tetragonal Al2AsGaP2 (I-4m2, no. 119) by GFN1-xTB (tight binding) -> lowest optical phonon frequency at Γ (imaginary shown as negative) 77.60 cm-1
omega-Ti, at p = 8 GPa by PBEsol -> lowest optical phonon frequency at Γ (imaginary shown as negative) 142.5 cm-1, ab-plane electron-phonon resistivity at 300 K 42.71 uOhm cm, ρc (phonon-limited, 300 K) 41.03 uOhm cm, electron-phonon coupling parameter 0.495, mean free path of electrons at 300 K 3.264 nm [experimental value: Ti (P63/mmc) at ambient pressure: resistivity 45.35 μΩ cm (single crystal, in the basal plane, 273 K), electron–phonon coupling constant 0.38 (by McMillan's formula, from Tc and Debye temperature, mu* = 0.13); Ti (hexagonal, P63/mmc) at ambient pressure: resistivity 48 μΩ cm (single crystal, along c, 298 K)]
hexagonal PdSe (P6_3/mmc, no. 194) by SevenNet-l3i5 (machine-learned potential) -> lowest optical phonon frequency at Γ (imaginary shown as negative) -25.60 cm-1
Li2AgAl (F-43m) by LDA -> lowest optical phonon frequency at Γ (imaginary shown as negative) 190.0 cm-1
rhombohedral AsIn5P4 (R3m, no. 160) by GFN1-xTB (tight binding) -> lowest optical phonon frequency at Γ (imaginary shown as negative) 25.97 cm-1
alpha-quartz O2Si, biaxially strained by -2.4% in the (0001) plane by PBEsol -> lowest optical phonon frequency at Γ (imaginary shown as negative) 130.2 cm-1, orientation-averaged phonon thermal conductivity at 300 K 7.373 W/(m K), 300 K lattice thermal conductivity (LTC) transverse to the c axis 5.375 W/(m K), lattice contribution to the c-axis thermal conductivity at 300 K 11.37 W/(m K), isotopically pure lattice thermal conductivity κ_pure at 300 K, averaged over x, y and z 7.389 W/(m K) [experimental value: unstrained O2Si (P3121): thermal conductivity 6.2 W/(m K) (in the basal plane, 295 K, beam-offset frequency-domain thermoreflectance); unstrained O2Si (low-quartz, P3121): thermal conductivity 7.6 W/(m K) (298 K, average over crystal directions); unstrained O2Si (α-quartz, P3121): thermal conductivity 8.8 W/(m K) (single crystal, along c, 350 K)]
K4CdP2 (R-3m), +3% uniaxial strain along [0001], other dimensions held by LDA -> lowest optical phonon frequency at Γ (imaginary shown as negative) 56.41 cm-1
antiperovskite IK3O, at p = 4 GPa by PBEsol -> lowest optical phonon frequency at Γ (imaginary shown as negative) 84.63 cm-1, orientation-averaged phonon thermal conductivity at 300 K 1.489 W/(m K), isotopically pure lattice thermal conductivity κ_pure at 300 K, averaged over x, y and z 1.496 W/(m K)
tetragonal Al2AsSb (P-4m2, no. 115), biaxially strained by +2% in the (001) plane by PBEsol -> lowest optical phonon frequency at Γ (imaginary shown as negative) 76.98 cm-1
cristobalite-like GeSe2 (I-42d) by PBEsol -> lowest optical phonon frequency at Γ (imaginary shown as negative) 47.12 cm-1, orientation-averaged phonon thermal conductivity at 300 K 1.940 W/(m K), 300 K lattice thermal conductivity (LTC) transverse to the c axis 1.627 W/(m K), lattice contribution to the c-axis thermal conductivity at 300 K 2.567 W/(m K), isotopically pure lattice thermal conductivity κ_pure at 300 K, averaged over x, y and z 1.984 W/(m K)
monoclinic Cu2GaInO4 (P2/m, no. 10) by PBE -> lowest optical phonon frequency at Γ (imaginary shown as negative) 56.55 cm-1
rocksalt CTi, biaxially strained by -0.8% in the (110) plane by PBEsol -> lowest optical phonon frequency at Γ (imaginary shown as negative) 539.3 cm-1, electron-phonon coupling parameter 0.193, mean free path of electrons at 300 K 23.24 nm
delafossite CuO2Sc (R-3m, no. 166), biaxially strained by +3% in the (10-10) plane by PBEsol -> lowest optical phonon frequency at Γ (imaginary shown as negative) 134.4 cm-1, 300 K lattice thermal conductivity (LTC) transverse to the c axis 13.89 W/(m K)
HfSSe (C2/m), at 4.5 GPa by r²SCAN+rVV10 -> lowest optical phonon frequency at Γ (imaginary shown as negative) 60.81 cm-1
tetragonal Al2InP3 (I-4m2, no. 119) by PBEsol -> lowest optical phonon frequency at Γ (imaginary shown as negative) 84.59 cm-1, orientation-averaged phonon thermal conductivity at 300 K 28.98 W/(m K), 300 K lattice thermal conductivity (LTC) transverse to the c axis 34.01 W/(m K), isotopically pure lattice thermal conductivity κ_pure at 300 K, averaged over x, y and z 29.04 W/(m K)
AlN (F-43m), +0.8% biaxial strain in the (001) plane by PBEsol -> lowest optical phonon frequency at Γ (imaginary shown as negative) 639.8 cm-1, mean clamped-ion dielectric constant 4.653 [experimental value: unstrained AlN (zinc blende, F-43m): electronic permittivity 4.2]
rhombohedral Al4C3, at p = 4 GPa by PBEsol -> lowest optical phonon frequency at Γ (imaginary shown as negative) 167.1 cm-1, orientation-averaged phonon thermal conductivity at 300 K 29.89 W/(m K), 300 K lattice thermal conductivity (LTC) transverse to the c axis 31.32 W/(m K), lattice contribution to the c-axis thermal conductivity at 300 K 27.02 W/(m K), isotopically pure lattice thermal conductivity κ_pure at 300 K, averaged over x, y and z 29.94 W/(m K)
α-Pt2Si by SevenNet-l3i5 (machine-learned potential) (remark: doubtful: this method may have relaxed the cell to another structure than the given one) -> lowest optical phonon frequency at Γ (imaginary shown as negative) 127.4 cm-1
trigonal AuCuInSb (P3m1, no. 156) by PBEsol -> lowest optical phonon frequency at Γ (imaginary shown as negative) 84.05 cm-1, ab-plane electron-phonon resistivity at 300 K 8.549 uOhm cm, ρc (phonon-limited, 300 K) 12.98 uOhm cm, electron-phonon coupling parameter 0.360, mean free path of electrons at 300 K 13.21 nm
hexagonal GeSn (P6_3mc, no. 186), +2.4% [0001] uniaxial strain by PBEsol -> lowest optical phonon frequency at Γ (imaginary shown as negative) 39.26 cm-1
rock-salt ScN (Fm-3m), +2.25% biaxial strain in the (001) plane by r2SCAN -> lowest optical phonon frequency at Γ (imaginary shown as negative) 226.1 cm-1
rhombohedral InN2Sc (R-3m, no. 166) by PBEsol -> lowest optical phonon frequency at Γ (imaginary shown as negative) 103.6 cm-1, mean clamped-ion dielectric constant 9.895, orientation-averaged phonon thermal conductivity at 300 K 9.131 W/(m K), 300 K lattice thermal conductivity (LTC) transverse to the c axis 10.74 W/(m K), lattice contribution to the c-axis thermal conductivity at 300 K 5.908 W/(m K), isotopically pure lattice thermal conductivity κ_pure at 300 K, averaged over x, y and z 9.137 W/(m K)
hexagonal Re2Si (P6_3/mmc, no. 194) by MACE-MPA-0 (machine-learned potential) -> lowest optical phonon frequency at Γ (imaginary shown as negative) -121.7 cm-1
rock-salt ZrN (Fm-3m), -2.25% biaxial strain in the (001) plane by WC -> lowest optical phonon frequency at Γ (imaginary shown as negative) 481.4 cm-1
rhombohedral InN2Y (R-3m, no. 166) by PBEsol -> lowest optical phonon frequency at Γ (imaginary shown as negative) 81.75 cm-1
tetragonal STe2Zn3 (I-4m2, no. 119) by PBE -> lowest optical phonon frequency at Γ (imaginary shown as negative) 42.72 cm-1
antifluorite Mg2Sn by revPBE -> lowest optical phonon frequency at Γ (imaginary shown as negative) 195.7 cm-1
trigonal Ag9BiGaIn (P3m1, no. 156) by PET-OMAD-S (machine-learned potential) -> lowest optical phonon frequency at Γ (imaginary shown as negative) 44.88 cm-1
rhombohedral As2K4Zn (R-3m, no. 166) by PET-MAD-S 1.6 (machine-learned potential) -> lowest optical phonon frequency at Γ (imaginary shown as negative) 41.22 cm-1, orientation-averaged phonon thermal conductivity at 300 K 1.122 W/(m K), 300 K lattice thermal conductivity (LTC) transverse to the c axis 1.199 W/(m K), lattice contribution to the c-axis thermal conductivity at 300 K 0.967 W/(m K), isotopically pure lattice thermal conductivity κ_pure at 300 K, averaged over x, y and z 1.125 W/(m K)
hexagonal AgPt2Ti (P-6m2, no. 187) by PET-OMat-S (machine-learned potential) -> lowest optical phonon frequency at Γ (imaginary shown as negative) 49.34 cm-1
rhombohedral Al2SSe (R3m, no. 160) by LDA -> lowest optical phonon frequency at Γ (imaginary shown as negative) 75.16 cm-1
ScGaAl2N4 (P-42m), +1.2% biaxial strain in the (001) plane by PBEsol -> lowest optical phonon frequency at Γ (imaginary shown as negative) 204.4 cm-1